Simulation summary

We ran r2SCAN+rVV10 on TlSnAsTe3 in P2_1/m and found that its E_form is -0.2 eV per atom.
We ran r2SCAN+U on CoW(PO4)2 in P2_1/m and found that its E_form is -2.2 eV per atom.
We ran PET-OMat-S+D3(BJ) (machine-learned potential) on the cesium potassium telluride CsKTe in F-43m and found that its E_form is -1.0 eV per atom.
When CuCoO(AsO4) in P-1 is calculated with r2SCAN+U+rVV10, the E_form is -1.2 eV per atom.
We ran r²SCAN on the strontium protactinium oxide SrPa9O20 in P-1 and found that its E_form is -3.9 eV per atom.
We ran r²SCAN on ScMg2Ag intermetallic in Cmcm and found that its E_form is -0.1 eV per atom.
We ran PBEsol on the sodium silver aluminum fluoride NaAg2AlF6 in Fm-3m and found that its E_form is -2.3 eV per atom.
We ran r²SCAN on the potassium actinium zirconium oxide K2Ac2Zr3O10 in I4/mmm and found that its E_form is -3.4 eV per atom.
When Fe3CoMnNi intermetallic in P4mm is calculated with PBEsol, the E_form is 0.1 eV per atom.
We ran r²SCAN on RbTlPdF3Br in Pm and found that its E_form is -1.8 eV per atom.
When Rb3SbSe3 in P2_13 is calculated with r2SCAN+rVV10, the E_form is -1.1 eV per atom.
We ran r2SCAN+rVV10 on the thallium silver aluminum fluoride TlAgAlF7 in Imma and found that its E_form is -2.5 eV per atom.
When C10H19N2O5P in P-1 is calculated with r2SCAN+rVV10, the E_form is -0.5 eV per atom.
When FeSe in I4/mmm is calculated with r2SCAN+rVV10, the E_form is -0.3 eV per atom. Experiment gives FeSe (P4/nmm) a formation enthalpy of -75.3 kJ/mol (298 K).
When Cu2FeBr4 in I-42m is calculated with MACE-MPA-0 (machine-learned potential), the E_form is -0.5 eV per atom.
We ran r2SCAN+rVV10 on Sr2Ni2Si in R-3m and found that its E_form is -0.4 eV per atom.
When the hafnium iron silicide Hf4Fe7Si6 in Im-3m is calculated with r²SCAN, the E_form is -0.5 eV per atom.
When the cesium gold mercury telluride CsAuHgTe2 in Cmme is calculated with LDA (remark: doubtful: it includes the strain energy of another functional's geometry), the E_form is -0.4 eV per atom.
We ran r²SCAN on Ti4InSiC2 in P-6m2 and found that its E_form is -0.8 eV per atom.
We ran r²SCAN on Cu3OF5 in P2_1 and found that its E_form is -1.5 eV per atom.
We ran r2SCAN+U on the chromium tantalum oxide CrTaO4 in Cmmm and found that its E_form is -2.9 eV per atom.
When Pr2Nb2O7Cl2 in C2/m is calculated with r²SCAN, the E_form is -3.2 eV per atom.
We ran PBEsol on NbN in P-62m and found that its E_form is -1.4 eV per atom. When NbN (phase not stated) is measured, the formation enthalpy is -56.2 kcal/mol (298 K).
When Hf3Se2S in P4/mmm is calculated with r²SCAN, the E_form is -1.0 eV per atom.
When antifluorite K2ReCl6 in Fm-3m is calculated with r2SCAN+rVV10, the E_form is -1.6 eV per atom. In experiments on K2ReCl6 (Fm-3m), the formation enthalpy is -1333 kJ/mol, or -1.535 eV/atom (solution thermochemistry).
When the terbium titanium tantalum nitride TbTiTaN4 in Pnma is calculated with r²SCAN, the E_form is -1.6 eV per atom.
We ran r2SCAN+rVV10 on Ba5P2O2 in Ima2 and found that its E_form is -1.9 eV per atom.
We ran BEEF-vdW on wurtzite-derived Zn2PN3 and found that its E_form is -0.3 eV per atom.
When Y2NiCu3 in Pmm2 is calculated with r²SCAN, the E_form is -0.3 eV per atom.
When ReCuAl2 intermetallic in I-4m2 is calculated with r²SCAN, the E_form is -0.2 eV per atom.
We ran r²SCAN on CeTeF in P4/nmm (remark: doubtful: it includes the strain energy of another functional's geometry) and found that its E_form is -2.8 eV per atom.
When LiBaBS3 in P2_1/c is calculated with r²SCAN, the E_form is -1.5 eV per atom.